Crystal & Space group & System & Functional & Remark & Result & experiment \\
\hline
brannerite-type zinc metavanadate & C2/m, no. 12 & - & r2SCAN & - & high-frequency relative permittivity 5.63 & - \\
zinc telluride & - & at a pressure of 2 GPa & PBEsol & - & electron effective mass 0.09 m_0 & ZnTe (cubic, F-43m) at ambient pressure: electron mass = 0.122 m_e \\
wurtzite gallium(III) phosphide & - & - & GW (G0W0@PBE) & - & computed direct gap Eg,dir 2.133 eV & GaP (P63mc): band gap = 2.19 eV (nanostructure, film, 10 K, photoluminescence excitation) \\
nickel rhodium fluoride (NiRhF₆) & R3̄, no. 148 & - & r2SCAN+U & - & atomic volume 11.9 Å^3/atom & - \\
tetragonal YC2 & I4/mmm & -3% uniaxial strain along [001], other dimensions held & r2SCAN & - & minimum optical phonon frequency ω_min at the Γ point (imaginary modes negative) 319.2 cm^-1 & - \\
lanthanum yttriate(112̄0) surface & P3m1, no. 156 & slab thickness = 3.8 Å & HSE06@PBE & - & computed band gap 4.33 eV & - \\
Ge₂SSe & Pmc2₁, no. 26 & isolated sheet, thickness of 2 layers & rVV10 & - & computed band gap 1.28 eV & bulk Ge2SSe (alloy, Pnma): band gap = 1.28 eV (optical absorption) \\
NaIO3 & Pnma & - & r2SCAN+rVV10 & - & ρ 4.60 g/cm^3; energy relative to the most stable decomposition products -95 meV per atom; E_coh 3.24 eV atom⁻¹ & density = 4.277 g/cm³ (orthorhombic, 290.65 K) \\
Ag₃Na₂Sb₅Te₁₀ & C2/m, no. 12 & - & r2SCAN & - & net magnetic moment μ 0.00 μ_B/atom & - \\
cubic trilithium bismuthide & - & - & SCAN & - & atomic volume 18.9 Å^3/atom & - \\
fluorite cadmium(II) fluoride & Fm3̄m, no. 225 & - & PBEsol & - & minimum optical phonon frequency ω_min at the Γ point (imaginary modes negative) 218.0 cm^-1; κl,avg (300 K) 3.784 W/m-K; mean κ_lat of the monoisotopic crystal at T = 300 K 3.792 W/m-K & thermal conductivity = 4.4 W/(m K) (300 K, steady-state longitudinal heat flow) \\
hexagonal lithium zinc antimonide & P6₃mc, no. 186 & - & r2SCAN & - & atomic volume 20.2 Å^3/atom & - \\
calcium scandium technetium hydride (CaScTcH₆) & F4̄3m, no. 216 & - & r2SCAN & - & net magnetic moment μ 0.00 μ_B/atom & - \\
rock-salt CaO & Fm-3m & -0.8% uniaxial strain along [111] & PBEsol & - & unit-cell parameter a 4.769 Å; ρ 3.434 g/cm^3; avg. NN distance rNN 2.385 Å; shortest Ca–neighbor distance in the first coordination shell 2.385 Å; longest center-to-vertex distance in the Ca coordination polyhedron 2.385 Å; mean ε_trans 0.186 % & unstrained CaO (cubic, Fm-3m): a = 4.811 Å, density = 3.34 g/cm³ (298 K) \\
Cu₂SiTe₃ & C222₁, no. 20 & - & r2SCAN & - & heat of formation -0.11 eV atom⁻¹ & - \\
CoCu & P-6m2 & +1% uniaxial strain along [11-20] & MEAM (force field) & - & atomic volume 11.6 Å^3/atom & - \\
thallium silver fluoride (TlAgF₂) & P4/mmm, no. 123 & - & r2SCAN & - & ρ 8.03 g/cm^3; energy relative to the most stable decomposition products 71 meV per atom; E_coh 3.16 eV atom⁻¹ & - \\
cesium gold fluoride (Cs₂AuF₅) & C2/m, no. 12 & - & r2SCAN & - & computed band gap 2.19 eV & - \\
Tl4CaF6 & R-3 & - & HSE06 & - & computed band gap 4.22 eV & - \\
rubidium uranium oxide (RbU₂O₆) & Ima2, no. 46 & - & r2SCAN & - & heat of formation -3.21 eV atom⁻¹ & - \\
LaSO & Cmce, no. 64 & N atom occupying a S lattice site (NS), with 25% nitrogen & PBEsol & doubtful: the moment doesn't fit the electron count, so bands are partly filled on this k-mesh & net spin magnetisation per cell 0.900 Bohr magnetons; largest single-site spin moment (m_max) 0.297 Bohr magnetons & - \\
Zr2PtC & P63/mmc & - & r2SCAN & - & heat of formation -0.91 eV atom⁻¹ & - \\
Sn₂Ca₂S₃I₂ & P3̄m1, no. 164 & - & r2SCAN, averaged at 300 K & - & mean hole effective mass mh* 0.55 m_0 & - \\
lanthanum ruthenium silicide (LaRu₂Si₂) & I4/mmm, no. 139 & - & r2SCAN & - & (ρλ)_c 10.28 10⁻¹⁶ Ω m² & - \\
cubic perovskite BaNbO3 & Pm-3m & - & r2SCAN+rVV10, for the best-conducting or the mean polarisation & - & lowest plasmon energy ħω_p (highest-conductivity or averaged polarization) 2.13 eV & - \\
K2PdCl4 & P4/mmm & - & r2SCAN, of the electrons alone, at long wavelengths & - & birefringence magnitude 0.152 & - \\
OsSbP & P2₁/c, no. 14 & - & r2SCAN & - & net magnetic moment μ 0.00 μ_B/atom & - \\
Ba5CaIn2O2 & I4/mmm & - & r2SCAN+rVV10 & - & net magnetic moment μ 0.00 μ_B/atom & - \\
MoSi2-type PdTi₂ & I4/mmm, no. 139 & -1.5% isotropic strain within the (001) plane & MEAM (force field) & doubtful: it relaxed to a cell whose proportions differ from the given one's by over 8% & atomic volume 16.0 Å^3/atom & unstrained PdTi2 (I4/mmm): volume = 16.00 Å³/atom (diffraction) \\
niobium diphosphide & C2/m, no. 12 & - & PET-OMAD & - & temperature derivative of pressure at constant volume and 300 K from a machine-learned interatomic potential 2.17 MPa/K & - \\
nickel bismuthide & P6₃/mmc, no. 194 & in the unit cell of NiSb & PBE & - & DOS within ~0.2 eV of EF 0.559 states/eV per atom; average band velocity magnitude at EF 6.672 10⁵ m/s; largest single-site spin moment (m_max) 0.000 Bohr magnetons & - \\
lead titanium tin oxide (Pb₂TiSnO₆) & Amm2, no. 38 & (0 1 0) surface plane, slab thickness = 4.0 Å & LDA & doubtful: it includes the strain energy of another functional's geometry & surface formation energy 0.94 J/m^2 & - \\